First-principles data

HSE06 run on Sr3W2N6 (I4/mmm) finished: calculated E_gap = 0.00 eV
HSE06 run on HfZrNi2Si2Ge2 (Pmm2), 1 + 1 superlattice finished: calculated E_gap = 0.00 eV
HSE06 run on Ag2BaSiTe3Se (P1) finished: calculated E_gap = 0.52 eV
r²SCAN0 run on cubic vacancy-ordered double perovskite Rb2TeI6, on the r2SCAN+rVV10 structure finished: calculated E_gap = 2.37 eV [expt.: Rb2TeI6 (P4/mnc): optical gap 1.43 eV (optical)]
MS-B86bl run on AlMn (P4/mmm), spins up-up-down finished: calculated E_gap = 0.00 eV
r²SCAN run on ZnPtLa2 (P21/m) finished: calculated E_gap = 0.00 eV
PBEsol run on ZnVF6 (P312), on the lattice of ZnNbF6 finished: calculated E_gap = 0.00 eV
r²SCAN+U run on VHfO3 (Cmcm) finished: calculated E_gap = 1.69 eV
SG4 run on Al3Cu2CoCa3Sr3 (Cm) finished: calculated E_gap = 0.00 eV
PBEsol run on CdMgSi2As4 (Aem2) finished: calculated E_gap = 0.00 eV
HSE06 run on CuAg (P4/nmm), on the lattice of RhCu finished: calculated E_gap = 0.00 eV
HSE06 run on Li2AgC2O6 (P-1) finished: calculated E_gap = 2.10 eV
HSE06 run on C6H5O4N3 (P-1) finished: calculated E_gap = 3.25 eV
r²SCAN run on In7As5Sb2 (I-4m2) finished: calculated E_gap = 0.00 eV
HSE06 run on CuY2P2O (C2/m) finished: calculated E_gap = 0.39 eV
HSE06 run on NaTl2In3Cl6 (C2/m) finished: calculated E_gap = 2.07 eV